Calculated properties

ScHf3Ti2 in P-62m was studied in DFT (r2SCAN), where its magnetic moment per atom equals 0.0 μ_B/atom.

Within r2SCAN+D4, hcp Co is found to have a magnetic moment per atom of 1.7 μ_B/atom. In the lab, it shows a saturation moment per atom of 1.7 μB (0 K).

Within DFT (r2SCAN), Y4GaSn in C2/c is found to have a magnetic moment per atom of 0.3 μ_B/atom.

Hf4Mn in Ibam was studied in DFT (r2SCAN), where its magnetic moment per atom equals 0.2 μ_B/atom.

NaPuVBr6 in P-31c was studied in r2SCAN+U+rVV10, where its magnetic moment per atom equals 0.9 μ_B/atom.

L21 ZrCo2Sn was studied in HSEsol, where its magnetic moment per atom equals 0.5 μ_B/atom. As measured, it has a saturation moment per atom of 0.4525 μB.

Within DFT (r2SCAN), NaCaTiTaO6 in P-1 is found to have a magnetic moment per atom of 0.0 μ_B/atom.

Within hybrid DFT (HSE06), Na2MgCoF6 in R3 is found to have a magnetic moment per atom of 0.3 μ_B/atom.

Within DFT (r2SCAN), Cs3Sr2PuO6 in C2/m is found to have a magnetic moment per atom of 0.0 μ_B/atom.

CrGeIrO6 in P42nm was studied in r2SCAN+U, where its magnetic moment per atom equals 0.1 μ_B/atom.

V2TiMoO8 in Immm was studied in DFT (LDA), where its magnetic moment per atom equals 0.3 μ_B/atom.

Within DFT (r2SCAN), Sc6IrP2 in P-62m is found to have a magnetic moment per atom of 0.4 μ_B/atom.